cesium yttrium ruthenium hydride (CsYRuH₆) [F4̄3m]; revTPSS; volume 13 Å³ per atom
HfTaW [Imma]; LDA; volume 18 Å³ per atom
La4Bi3Te [P2/c], -0.5% biaxial strain in the (100) plane; r2SCAN; volume 36 Å³ per atom
PbBe₇S₅Se₃ [P3m1]; r²SCAN0+SOC; volume 17 Å³ per atom
TlMnAsI₆ [P312]; r²SCAN+U+rVV10; volume 39 Å³ per atom
MgZn₇S₅Se₃ [P3m1]; PET-OMat-S+D3(BJ) (machine-learned potential); volume 21 Å³ per atom
CsGeP [P3m1]; r2SCAN; volume 29 Å³ per atom
intermetallic TiTa₂Mo₄ [C2/m]; EAM (force field); volume 16 Å³ per atom
Sm [Fm3̄m]; r2SCAN; volume 34 Å³ per atom [expt.: Sm (P63/mmc): volume 33.79 Å³/atom (diffraction)]
lanthanum palladium gallium silicide (LaPdGa₂Si) [I4mm]; HSE06; volume 19 Å³ per atom
ordered Hg₀.₂Cd₀.₈Te [R3m]; r²SCAN+rVV10; volume 35 Å³ per atom
Ba₆Mo₅O₂₀(AsO₄) [P1̄]; r2SCAN; volume 17 Å³ per atom
ordered In₀.₅Ga₀.₅P [P4̄2₁m], 2 + 2 superlattice; MACE-MPA-0 (machine-learned potential); volume 25 Å³ per atom
CdB2O4 [Cccm]; PET-OMat-S (machine-learned potential); volume 10 Å³ per atom
intermetallic TiPt₅Ga [P4/mmm]; r2SCAN; volume 16 Å³ per atom
magnesium rhodium zinc germanide (MgRh₄Zn₂Ge) [P4/mmm]; r2SCAN; volume 14 Å³ per atom
rubidium cerium magnesium bromide (RbCeMgBr₆) [P3̄1c]; r²SCAN+U; volume 38 Å³ per atom
lanthanum manganese gallium sulfide (La₃MnGaS₇) [P6₃]; r2SCAN; volume 23 Å³ per atom [expt.: volume 22.68 Å³/atom (diffraction)]
Sr₂CoTeSe₅ [Pnma]; r2SCAN; volume 27 Å³ per atom
lithium cerium uranium selenide (LiCeUSe₄) [Imma]; r²SCAN+rVV10; volume 30 Å³ per atom
intermetallic TaMoRhPt [Pmmm]; rev-vdW-DF2; volume 15 Å³ per atom
intermetallic HfCu₄Zn [F4̄3m]; MS-B86bl; volume 13 Å³ per atom
CrMn3Pt12 [P4/mmm]; r2SCAN; volume 15 Å³ per atom
manganese vanadium oxide (MnV₂O₇) [Pa3̄]; r²SCAN+U; volume 14 Å³ per atom
Gd₃Si₂O₆Cl₅ [C2/m]; r2SCAN; volume 20 Å³ per atom
Mn2GeCl6 [C2/m]; r²SCAN+U+rVV10; volume 24 Å³ per atom
MnCr6Hf4VO32 [Cm]; r²SCAN+rVV10; volume 13 Å³ per atom
Ba₄AsSe₃ [Pm3̄m]; r²SCAN+rVV10; volume 36 Å³ per atom
barium indium oxide (Ba₃In₂O₆) [I4/mmm]; HSE06; volume 17 Å³ per atom [expt.: volume 17.33 Å³/atom (diffraction)]
GeSi₂C₃ [Cm]; vdW-DF2; volume 12 Å³ per atom
neodymium nickel arsenide (Nd₂Ni₁₂As₇) [P6̄]; r2SCAN; volume 14 Å³ per atom
Cs₂YP₂S₇ [C2]; r²SCAN+rVV10; volume 27 Å³ per atom